Mn2SnCl6 (space group P-31m) | r2SCAN+U+rVV10 | density: 3.28 g/cm^3 | energy above the convex hull of competing phases: 22 meV per atom
PdTe2 (space group P-3m1) | vdW-DF-cx | computed VBM–CBM gap: 0.00 eV [measured: band gap 0 eV (a metal, no gap)]
RbTlBiBr6 (space group P312) | r2SCAN+rVV10 | mean atomic volume: 38.8 Å³/atom
Sr2HoMoO6 (space group P21/c) | r2SCAN+U | B/G: 2.07 | vl: 6.21 km s⁻¹ | transverse elastic wave velocity vt: 3.37 km s⁻¹ | vm: 3.76 km s⁻¹ | ΘD: 466 K | minimum lattice thermal conductivity κ_min: 1.3 W/m-K
Zn3SnTe4 (space group I-42m) | MGGAC | mh* (harmonic average over directions): 0.515 m₀
TlGe2VBr8 (space group P-3) | r2SCAN+U+rVV10 | CBM effective mass: 46.00 m₀
I4/mmm WSi2(101) on Ibam SiSe2(110) | r2SCAN+rVV10 with HSE06 band edges (remark: this method failed a lab check: a barrier's change between two metals on one substrate) | Ec − EF at the interface: 0.403 eV | EF − Ev at the interface: 2.25 eV
hexagonal C(0001) on orthorhombic Pd3B(010) | r2SCAN+rVV10 | work of separation per unit area: 0.643 J m⁻² | shortest film–substrate distance: 2.25 angstrom | work function difference (C minus Pd3B): -0.262 eV